| Compound | Symmetry | System | experimental value | Method | Result |
|---|---|---|---|---|---|
| B<sub>3</sub>Se<sub>4</sub>S | P2<sub>1</sub>/c | - | - | r2SCAN+rVV10 | volumetric mass density 3.36 g cm⁻³; decomposition energy (negative if stable) 42 meV per atom; energy of cohesion 4.31 eV atom⁻¹ |
| LiCdPS4 | I-4 | - | - | r2SCAN+rVV10 | volumetric mass density 2.87 g cm⁻³; decomposition energy (negative if stable) 12 meV per atom; energy of cohesion 3.43 eV atom⁻¹ |
| HfMnP | Pnma | transition: Curie | - | PBE disordered spins, mean field | MFA Curie temperature from disordered spin configurations 975 K |
| AlB2-type ScB<sub>2</sub> | - | ε<sub>biax</sub> = -1.6% in the (10-10) plane | unstrained ScB2 (P6/mmm): resistivity = 15 μΩ cm (295 K) | r2SCAN meta-GGA | resistivity ρ at 300 K 8 μΩ·cm |